According to PBEsol+DMFT, Nb4O5 (P4_2/nmc) (-2.4% biaxial strain in the (110) plane) has an electronic heat capacity coefficient γ of 4.338 mJ/(mol K²).
According to DFT-r2SCAN, HfTiRh2 (P4/mmm) has an energy above hull of 61 meV/atom, a cohesive energy of 6.31 eV/atom, a states at Fermi level of 0.89 per eV per atom, an unenhanced Sommerfeld coefficient of 8.36 mJ/(mol K²), a density of 11.3 g/cm³ and a formation energy with spin-orbit coupling of -0.831 eV/atom.
According to PBEsol+DMFT, PtRh4Ni3 (Pmm2) has an electronic heat capacity coefficient γ of 55.912 mJ/(mol K²).
At the DFT-r2SCAN level, Er10Mn13C18 (I-43m) shows an energy above hull of 0.0 meV/atom, a states at Fermi level of 0.14 per eV per atom, an unenhanced Sommerfeld coefficient of 13.5 mJ/(mol K²), a density of 8.46 g/cm³ and a net moment without 4f moments of 4.87 μB per formula unit.
At the DFT-r2SCAN level, Co2Pd3 (R-3m) shows an energy above hull of 74 meV/atom, a cohesive energy of 4.30 eV/atom, a states at Fermi level of 0.97 per eV per atom, an unenhanced Sommerfeld coefficient of 11.40 mJ/(mol K²) and a density of 10.76 g/cm³.
At the DFT-r2SCAN level, Ca5AuGa2 (I4/mcm) shows an energy above hull of 32 meV/atom, a cohesive energy of 2.94 eV/atom, a states at Fermi level of 0.68 per eV per atom, an unenhanced Sommerfeld coefficient of 12.80 mJ/(mol K²), a density of 3.91 g/cm³ and a formation energy with spin-orbit coupling of -0.505 eV/atom.
According to r2SCAN+rVV10, non-crystalline 29.7Ga2O3–26.6In2O3–43.8ZnO (mol%) (remark: a learned potential made the glass) has a vibrational entropy at 300 K of 2.62 k_B per atom and a zero-point energy of 63.6 meV/atom.
At the DFT-r2SCAN level, Mg2RhPt9 (P4/mmm) shows an energy above hull of 4 meV/atom, a cohesive energy of 5.43 eV/atom, a states at Fermi level of 0.87 per eV per atom, an unenhanced Sommerfeld coefficient of 24.5 mJ/(mol K²), a density of 17.48 g/cm³ and a formation energy with spin-orbit coupling of -0.412 eV/atom.
Experimentally, Bi2(SeO3)2(SeO4) (C2/c) has a volume of 14.59 Å³/atom (173 K, diffraction). According to DFT-r2SCAN, Bi2(SeO3)2(SeO4) (C2/c) has a volume at 300 K of 15.24 Å³/atom, a density at 300 K of 5.92 g/cm³, a static bulk modulus of 33 GPa, a bulk modulus at 0 K of 32 GPa, a bulk modulus at 300 K of 30 GPa and a heat capacity at constant pressure at 300 K of 291 J/(mol K).
At the DFT-r2SCAN level, MgPtSi2 (P2_1/m) shows an energy above hull of 106 meV/atom, a cohesive energy of 4.66 eV/atom, a states at Fermi level of 0.28 per eV per atom, an unenhanced Sommerfeld coefficient of 2.60 mJ/(mol K²), a density of 6.86 g/cm³ and a formation energy with spin-orbit coupling of -0.470 eV/atom.
At the r2SCAN+rVV10 level, TaNb2S6 (C2/m) shows an energy above hull of 31 meV/atom, a cohesive energy of 5.67 eV/atom, a states at Fermi level of 0.41 per eV per atom, an unenhanced Sommerfeld coefficient of 8.73 mJ/(mol K²), a density of 5.15 g/cm³ and a formation energy with spin-orbit coupling of -1.187 eV/atom.
According to DFT-r2SCAN, La2Pt3AuGe4 (P-4m2) has an energy above hull of 17 meV/atom, a cohesive energy of 5.34 eV/atom, a states at Fermi level of 0.45 per eV per atom, an unenhanced Sommerfeld coefficient of 10.7 mJ/(mol K²), a density of 11.33 g/cm³ and a formation energy with spin-orbit coupling of -0.946 eV/atom.
According to PBEsol+DMFT, a sheet of PtV2Te6 (C2/m) (2 layers) has an electronic heat capacity coefficient γ of 72.567 mJ/(mol K²).
According to r2SCAN+rVV10, Ba4Se (Pm-3m) has an energy above hull of 118 meV/atom, a cohesive energy of 3.16 eV/atom, a states at Fermi level of 1.07 per eV per atom, an unenhanced Sommerfeld coefficient of 12.60 mJ/(mol K²) and a density of 3.77 g/cm³.
According to DFT-PBEsol, ScS (P6_3/mmc) has a lowest optical phonon at the zone centre (negative if imaginary) of 211.0 cm⁻¹, a mean linear thermal expansion coefficient at 300 K of 10.31 10⁻⁶/K, a thermal expansion coefficient across the c axis at 300 K of 10.57 10⁻⁶/K, a thermal expansion coefficient along the c axis at 300 K of 9.781 10⁻⁶/K, a mean Grüneisen parameter at 300 K of 1.531 and a heat capacity at constant pressure at 300 K of 46.02 J/(mol K).
According to PBEsol+DMFT, La2Mn4AlGa3C2 (I4mm) has an electronic heat capacity coefficient γ of 138.6 mJ/(mol K²).
At the PBEsol+DMFT level, Hf2RhGa (P4/mmm) shows an electronic heat capacity coefficient γ of 7.952 mJ/(mol K²).
According to DFT-r2SCAN, Sr3Cu2Ge4 (C2/m) has an energy above hull of 1 meV/atom, a cohesive energy of 3.76 eV/atom, a states at Fermi level of 0.40 per eV per atom, an unenhanced Sommerfeld coefficient of 8.55 mJ/(mol K²) and a density of 5.29 g/cm³.
According to DFT-r2SCAN, Y4AuS3 (Cmmm) has an energy above hull of 35 meV/atom, a cohesive energy of 5.50 eV/atom, a states at Fermi level of 0.58 per eV per atom, an unenhanced Sommerfeld coefficient of 10.88 mJ/(mol K²), a density of 6.00 g/cm³ and a formation energy with spin-orbit coupling of -1.920 eV/atom.
According to DFT-r2SCAN, Sc2Rh5SiB2 (P4/mbm) has an energy above hull of 0.0 meV/atom, a cohesive energy of 6.20 eV/atom, a states at Fermi level of 0.20 per eV per atom, an unenhanced Sommerfeld coefficient of 4.6 mJ/(mol K²) and a density of 8.44 g/cm³.
According to PBEsol+DMFT, TaTi (P-6m2) (1 + 1 superlattice) has an electronic heat capacity coefficient γ of 7.818 mJ/(mol K²).
At the r2SCAN, harmonic, at constant volume level, TiSnO4 (P-42_1m) shows a harmonic heat capacity at 298 K by r2SCAN of 111.6 J/(mol K).
At the PBEsol+DMFT level, Ca2NiP (Amm2) shows an electronic heat capacity coefficient γ of 7.312 mJ/(mol K²).
According to DFT-r2SCAN, Ca2MgRh2Sn3 (Cm) has an energy above hull of 38 meV/atom, a cohesive energy of 3.99 eV/atom, a states at Fermi level of 0.42 per eV per atom, an unenhanced Sommerfeld coefficient of 7.92 mJ/(mol K²), a density of 6.25 g/cm³ and a formation energy with spin-orbit coupling of -0.669 eV/atom.
In experiments on Ta4AlC3 (P63/mmc), the volume is 12.64 Å³/atom (293 K, diffraction), the density is 13.2 g/cm³ (β, 413 MAX phase), the bulk modulus is 261 GPa (powder, anvil cell compression) and the heat capacity is 185 J/(mol K) (β, ceramic, 298 K). According to DFT-r2SCAN, Ta4AlC3 MAX phase has a volume at 300 K of 12.87 Å³/atom, a density at 300 K of 12.68 g/cm³, a static bulk modulus of 246 GPa, a bulk modulus at 0 K of 242 GPa, a bulk modulus at 300 K of 239 GPa and a heat capacity at constant pressure at 300 K of 157.6 J/(mol K).
At the harmonic phonons in HSE06 (as a correction to r2SCAN's) level, pyroxene-type BiGaO3 shows a vibrational entropy at 298 K by HSE06 of 118.5 J/(mol K), a harmonic heat capacity at 298 K by HSE06 of 99.0 J/(mol K), a ratio of the lowest phonon gap's upper edge to its lower (1 if there is no gap) by HSE06 of 1.07, a highest phonon at Γ without the LO shift by HSE06 of 750 cm⁻¹, a most imaginary phonon (negative, or 0 if there is none) by HSE06 of 0 cm⁻¹ and a lowest optical phonon at Γ (negative if imaginary) by HSE06 of 13 cm⁻¹.
According to PBEsol+DMFT, Co4NiPt4Cu (Cm) (at 6 GPa) has an electronic heat capacity coefficient γ of 172.9 mJ/(mol K²).
At the DFT-r2SCAN level, ZnInSn2 (P4/mmm) shows an energy above hull of 185 meV/atom, a cohesive energy of 2.42 eV/atom, a states at Fermi level of 0.47 per eV per atom, an unenhanced Sommerfeld coefficient of 4.40 mJ/(mol K²), a density of 7.19 g/cm³ and a formation energy with spin-orbit coupling of 0.184 eV/atom.
According to DFT-PBEsol, ZrSiC2 (P6_3mc) has an entropy at 298.15 K of 63.48 J/(mol K).
At the PBEsol+DMFT level, WMo (Cmmm) shows an electronic heat capacity coefficient γ of 2.506 mJ/(mol K²).
At the r2SCAN+U level, Mn2UPuO8 (Cmmm) shows an energy above hull of 82 meV/atom, a states at Fermi level of 0.19 per eV per atom, an unenhanced Sommerfeld coefficient of 5.4 mJ/(mol K²), a density of 7.89 g/cm³ and a states at Fermi level with spin-orbit coupling of 0.16 per eV per atom.
At the DFT-r2SCAN level, Ti8C3O3N (R-3m) shows an energy above hull of 25 meV/atom, a cohesive energy of 6.75 eV/atom, a states at Fermi level of 0.47 per eV per atom, an unenhanced Sommerfeld coefficient of 16.7 mJ/(mol K²) and a density of 5.08 g/cm³.